DFT results

When HfZrSn2Se8 (hafnium zirconium tin selenide) (space group P-1) is calculated with r2SCAN+D3(BJ), the a-axis lattice constant is 6.621 Å, the lattice constant b is 7.567 Å, the cell parameter along the c axis is 7.664 Å, the density is 5.979 g/cc and the ⟨dNN⟩ is 2.680 Å. We ran r2SCAN on Sn3Ag2GeTe6 (space group C2/m) and found that its a-axis lattice constant is 18.76 Å, its lattice constant b is 4.303 Å, its cell parameter along the c axis is 8.603 Å, its density is 6.917 g/cc, its ⟨dNN⟩ is 3.006 Å and its cell angle beta (conventional cell) is 102.9 °. When a chlorine substitutional on oxygen in Sc2AsO (space group R-3m) (14.3% Cl doping) is calculated with r2SCAN, the a-axis lattice constant is 3.574 Å, the cell parameter along the c axis is 17.35 Å, the doped-site bond distance d_avg, averaged over the 6 nearest neighbours is 2.659 Å and the volumetric strain based on volume per atom is 3.713 %. When rhombohedral S (space group R-3) (under 1.5 GPa) is calculated with HSE06+D3, the a-axis lattice constant is 10.57 Å, the cell parameter along the c axis is 4.160 Å, the density is 2.382 g/cc, the ⟨dNN⟩ is 2.041 Å, the smallest first-neighbour distance of sulfur is 2.041 Å and the distance from S to its farthest first-shell neighbor is 2.041 Å. Measurements on S (R-3) at ambient pressure find a = 10.818, c = 4.28 Å. Measurements on S (epsilon rhombohedral (S6 rings), R-3) at ambient pressure find a density of 2.14 g/cm³.